Simulation summary

r2SCAN meta-GGA run on LaCu3 in Pnma finished: R at λ = 450 nm = 49 %, R at λ = 550 nm = 59 %, R at λ = 633 nm = 63 %, R at λ = 650 nm = 63 %
r2SCAN+rVV10 shifted to the HSE06 gap run on (C4H4N2)(C6H2O2F4) in P-1 finished: index of refraction at 6° to the a-axis for a wavelength of 589 nm = 1.52, index of refraction at 23° to the b-axis for a wavelength of 589 nm = 1.81, refractive index n for 589 nm light polarised at 22° to the c axis = 1.89
r2SCAN+D3(BJ) run on germanium phosphide (GeP) in P-3m1, free-standing 2D crystal, 3 layers finished: surface ionization potential (IP) = 5.1 eV
r2SCAN meta-GGA run on Sc3Zn5 in I4/mmm finished: real part of the dielectric function at 633 nm = 2.8, absorptive part ε2 of the complex permittivity for 633 nm light = 17
r2SCAN+U run on NpFr2I6 in Fm-3m finished: computed direct band gap = 1.49 eV, computed band gap with SOC = 1.29 eV
r2SCAN meta-GGA run on Yb2Pd2In in P4/mbm finished: g(EF) = 0.82 per eV per atom
r2SCAN meta-GGA run on SnInMg2Sr in I4mm finished: second-order elastic constant C11 = 74.2 GPa, second-order elastic constant C12 = 23.6 GPa, second-order elastic constant C13 = 22.1 GPa, second-order elastic constant C33 = 91.1 GPa, second-order elastic constant C44 = 33.9 GPa, second-order elastic constant C66 = 24.6 GPa
r2SCAN meta-GGA run on wurtzite GaP in P63mc, temperature: 300 finished: lattice contribution to the c-axis thermal conductivity at room temperature from Boltzmann transport theory at the r2SCAN level = 103.73 W/m·K [experiment: GaP (F-43m): thermal conductivity 100 W/(m K) (300 K)]
WC run on Cs2NbBr4I2 in I4/mmm finished: computed VBM–CBM gap = 0.0 eV
HSE06 hybrid DFT run on AlNaTe2 in I4/mcm finished: computed direct band gap = 2.06 eV
DFT (PBEsol) run on In2Pu in P6/mmm (remark: not the ground state) finished: Fermi velocity averaged over the Fermi surface = 1.509 10⁵ m/s, spin polarization near the Fermi level = 75.48 %, maximum spin magnetic moment on a single atom = 5.265 μ_B
r2SCAN meta-GGA run on Li3Mn2USe6 in C2/m finished: electron effective mass for density of states calculations = 2.7 m0, effective density of states in the conduction band at room temperature = 1.1e+20 per cm³, CB1–CB2 separation within the CBM spin channel = 0.15 eV, separation between the spin-up and spin-down conduction band minima = 0.64 eV, mh = 0.70 m0, mdh* = 1.1 m0
r2SCAN meta-GGA run on SnZrScLa2SiN in C2/m (remark: the magnetic order is undecided) finished: net spin moment = 0.2 μB per atom
r2SCAN meta-GGA run on PtNiLa2N in P2_1/m (remark: metallic, and in good metals electrons carry most of the heat) finished: ratio of bulk to shear moduli (K/G) = 4.18, compressional wave velocity = 3.82 km s⁻¹, transverse elastic wave velocity vt = 1.63 km s⁻¹, average elastic wave velocity vm = 1.84 km s⁻¹, TD = 201 K, minimum lattice thermal conductivity = 0.53 W/m·K
r2SCAN+U run on MoTaFeO6 in P4_2nm finished: second-order elastic constant C11 = 270 GPa, second-order elastic constant C12 = 169 GPa, second-order elastic constant C13 = 160 GPa, second-order elastic constant C33 = 317 GPa, second-order elastic constant C44 = 76.6 GPa, second-order elastic constant C66 = 183 GPa
r2SCAN+SOC run on SrBaSiO4 in P2_1/m finished: hole-band spin splitting = 0.00 meV, valence-band linear Rashba/Dresselhaus spin-splitting coefficient = 0.00 eV Å, spin splitting ΔCB = 0.00 meV, conduction-band spin-splitting coefficient α = 0.00 eV Å